Calculated properties

We ran optB86b-vdW on rock-salt NaBr and found that its lattice constant a is 5.946 Å. Measurements on NaBr (Fm-3m) find a = 5.96 Å (cubic, single crystal).
When half-Heusler CoZrSb is calculated with LAK, the lattice constant a is 6.155 Å. In experiments on CoZrSb (F-43m), a = 6.068 Å (MgAgAs type (half-Heusler)).
When Pd2GeSi in P4mm is calculated with r2SCAN, the lattice constant a is 3.447 Å, the c is 5.044 Å, the mass density is 8.690 g/cm^3, the average nearest-neighbor distance is 2.493 Å and the shortest nearest-neighbor distance is 2.489 Å.
When Cu2SrSiS4 in I-42m is calculated with r2SCAN, the lattice constant a is 6.214 Å, the c is 8.174 Å, the mass density is 3.904 g/cm^3 and the average nearest-neighbor distance is 2.293 Å. In experiments on Cu2SrSiS4 (trigonal), the density is 3.825 g/cm³ (from X-ray cell).
When Sn3Pb3C4Ge2 in Pmm2 (-3% uniaxial strain along [100]) is calculated with r2SCAN, the lattice constant a is 3.730 Å, the unit-cell parameter b is 3.949 Å, the c is 17.06 Å, the mass density is 7.738 g/cm^3, the average nearest-neighbor distance is 2.340 Å and the minimum first-shell distance around Ge is 2.557 Å.
When Y3Co2 in P-3m1 is calculated with PBEsol, the lattice constant a is 4.578 Å, the c is 5.791 Å, the mass density is 6.075 g/cm^3, the average nearest-neighbor distance is 2.803 Å and the shortest nearest-neighbor distance is 2.791 Å. When Y3Co2 (Pnnm) is measured, the density is 5.58 g/cm³ (single crystal, X-ray density, X-ray diffraction).
We ran r2SCAN on α-cristobalite GeO2 in P41212 and found that its lattice constant a is 4.991 Å and its c is 7.136 Å. In the lab, GeO2 (P41212) shows a = 4.99, c = 7.06 Å (α-cristobalite type).
When Ba2GeTe4 in P21/m is calculated with r2SCAN, the lattice constant a is 7.750 Å, the unit-cell parameter b is 7.705 Å, the c is 9.599 Å, the mass density is 5.233 g/cm^3, the average nearest-neighbor distance is 2.850 Å and the angle β between the conventional lattice vectors a and c is 108.3 °.
We ran PBEsol on IrCs2Br5 in P4/mmm and found that its lattice constant a is 7.481 Å, its c is 5.145 Å, its mass density is 4.945 g/cm^3, its average nearest-neighbor distance is 2.796 Å and its average distance d_avg from Ir to the 6 nearest atoms is 2.512 Å.
We ran vdW-DF3-opt2 on Fe2Ge3 in P-4c2 and found that its lattice constant a is 5.504 Å and its c is 8.939 Å. Experimentally, Fe2Ge3 (P-4c2) has a = 5.585, c = 8.94 Å.
We ran PBEsol on BiTeS in C2/m (+3.6% uniaxial deformation along [010]) and found that its lattice constant a is 14.80 Å, its unit-cell parameter b is 4.396 Å, its c is 5.660 Å, its mass density is 6.683 g/cm^3, its average nearest-neighbor distance is 2.727 Å and its minimum first-shell distance around S is 2.686 Å.
When Zn substituting for Al in MoSi2-type AlAu2 in I4/mmm (1 of 16 replaced) is calculated with r2SCAN, the lattice constant a is 3.324 Å, the c is 8.895 Å, the mean dopant–neighbour distance over the 14 closest atoms is 2.950 Å and the relative change in volume per atom is 0.019 %.
When AlIn5P4Sb2 in Pmm2 is calculated with r2SCAN, the lattice constant a is 4.264 Å, the unit-cell parameter b is 12.87 Å and the c is 6.048 Å.
When Mg3Hg2SSe4 in R3m (+2.4% uniaxial deformation along [0001]) is calculated with HSE06, the lattice constant a is 4.214 Å, the c is 52.90 Å, the mass density is 5.034 g/cm^3, the average nearest-neighbor distance is 2.578 Å, the minimum first-shell distance around S is 2.470 Å and the longest S–X distance (X = first-shell neighbor) is 2.589 Å.
We ran r2SCAN on Tl2RbKO2 in Cm (-1.6% (010) biaxial strain) and found that its lattice constant a is 13.15 Å, its unit-cell parameter b is 3.688 Å, its c is 6.235 Å, its mass density is 6.483 g/cm^3, its average nearest-neighbor distance is 2.461 Å and its minimum first-shell distance around Rb is 2.789 Å.
When TiAg3F7 in R3m is calculated with r2SCAN, the lattice constant a is 7.197 Å, the c is 9.721 Å, the mass density is 5.763 g/cm^3, the average nearest-neighbor distance is 2.060 Å, the minimum first-shell distance around F is 1.915 Å and the longest F–X distance (X = first-shell neighbor) is 1.979 Å.
We ran r2SCAN on In6GaAs6Sb in R3m (+3.6% biaxial strain in the (0001) plane) and found that its lattice constant a is 4.478 Å, its c is 72.88 Å, its mass density is 5.233 g/cm^3, its average nearest-neighbor distance is 2.651 Å, its minimum first-shell distance around In is 2.640 Å and its longest In–X distance (X = first-shell neighbor) is 2.789 Å.
When Cl substituting for I (2-fold site) in Bi6PbPtI12 in R-3 (1 of 24 replaced) is calculated with r²SCAN+D3(BJ), the lattice constant a is 15.97 Å, the c is 11.03 Å, the mean dopant–neighbour distance over the 2 closest atoms is 2.771 Å and the relative change in volume per atom is -0.662 %.
When Cr2Y2C3 in C2/m (+2% (001) biaxial strain) is calculated with r2SCAN, the lattice constant a is 10.59 Å, the unit-cell parameter b is 3.447 Å, the c is 5.453 Å, the mass density is 5.506 g/cm^3, the average nearest-neighbor distance is 2.083 Å and the minimum first-shell distance around C is 1.908 Å.
We ran r²SCAN+D3(BJ) on W3ZrS7Te in P3m1 (at 4 GPa) and found that its lattice constant a is 3.264 Å, its c is 24.05 Å, its mass density is 7.446 g/cm^3, its average nearest-neighbor distance is 2.459 Å, its minimum first-shell distance around Zr is 2.494 Å and its longest Zr–X distance (X = first-shell neighbor) is 2.499 Å.
We ran HSE06 on BiAlO3 in P4mm and found that its lattice constant a is 3.613 Å, its c is 4.516 Å, its mass density is 8.000 g/cm^3, its average nearest-neighbor distance is 1.922 Å, its minimum first-shell distance around Al is 1.765 Å and its longest Al–X distance (X = first-shell neighbor) is 1.883 Å. Measurements on BiAlO3 (perovskite, R3c) find a density of 8.201 g/cm³ (from unit-cell volume).
We ran r2SCAN on SiSe2 in I-42d (at 3 GPa) and found that its lattice constant a is 5.556 Å, its c is 9.279 Å, its mass density is 4.313 g/cm^3, its average nearest-neighbor distance is 2.272 Å, its minimum first-shell distance around Se is 2.272 Å and its longest Se–X distance (X = first-shell neighbor) is 2.272 Å. When SiSe2 (Ibam) at ambient pressure is measured, the density is 3.65 g/cm³.
When B2 RuTi is calculated with MS2, the lattice constant a is 3.061 Å. As measured, it has a = 3.067 Å (B2).
We ran PBEsol on TiS3 in P21/m and found that its lattice constant a is 4.905 Å, its unit-cell parameter b is 3.366 Å and its unit-cell angle β is 97.12 °. In the lab, it shows a = 4.948, b = 3.379, c = 8.748 Å (single crystal, single-crystal X-ray diffraction, on the paper's own axes).
We ran r2SCAN on Ga2Co3IrMn2 in P-4m2 and found that its lattice constant a is 4.103 Å, its c is 5.798 Å, its mass density is 10.52 g/cm^3 and its average nearest-neighbor distance is 2.492 Å.
When Ge2STe in Pmn21 is calculated with r²SCAN+rVV10, the lattice constant a is 3.880 Å, the unit-cell parameter b is 11.02 Å, the c is 4.654 Å, the mass density is 5.090 g/cm^3 and the average nearest-neighbor distance is 2.558 Å.
When Rb2NaInI4 in P2/m (-1.5% biaxial strain in the (100) plane) is calculated with r2SCAN, the lattice constant a is 8.789 Å, the unit-cell parameter b is 4.911 Å, the c is 8.582 Å, the mass density is 3.861 g/cm^3, the average nearest-neighbor distance is 3.439 Å and the minimum first-shell distance around Rb is 3.596 Å.
We ran r2SCAN on LaNiAl4Ge2 in R-3m (+1% biaxial strain in the (0001) plane) and found that its lattice constant a is 4.163 Å, its c is 31.60 Å, its mass density is 4.733 g/cm^3, its average nearest-neighbor distance is 2.548 Å, its minimum first-shell distance around Ge is 2.591 Å and its longest Ge–X distance (X = first-shell neighbor) is 3.077 Å.
We ran r2SCAN on stannite ZnCu2SiS4 (-0.8% (110) biaxial strain) and found that its lattice constant a is 5.219 Å, its c is 10.40 Å, its mass density is 4.089 g/cm^3, its average nearest-neighbor distance is 2.201 Å, its minimum first-shell distance around Zn is 2.340 Å and its longest Zn–X distance (X = first-shell neighbor) is 2.355 Å. When unstrained ZnCu2SiS4 (orthorhombic, Pmn21) is measured, the density is 3.94 g/cm³.
When Mo2TaZrS8 in Pmm2 (+1% (010) biaxial strain) is calculated with r²SCAN+rVV10, the lattice constant a is 3.334 Å, the unit-cell parameter b is 12.22 Å, the c is 5.827 Å, the mass density is 5.039 g/cm^3, the average nearest-neighbor distance is 2.446 Å and the minimum first-shell distance around Zr is 2.516 Å.
We ran r2SCAN on Si substituting for Ga in In2Ga2AlSb5 in I-4m2 (1 in 6) and found that its lattice constant a is 4.474 Å, its c is 31.53 Å, its mean dopant–neighbour distance over the 4 closest atoms is 2.653 Å and its relative change in volume per atom is 0.496 %.
We ran HSE06 on Mg2SbAs3 in Cmc21 (pressurized to 0.5 GPa) and found that its lattice constant a is 12.83 Å, its unit-cell parameter b is 7.356 Å, its c is 6.930 Å, its mass density is 4.013 g/cm^3, its average nearest-neighbor distance is 2.569 Å and its minimum first-shell distance around Sb is 2.536 Å.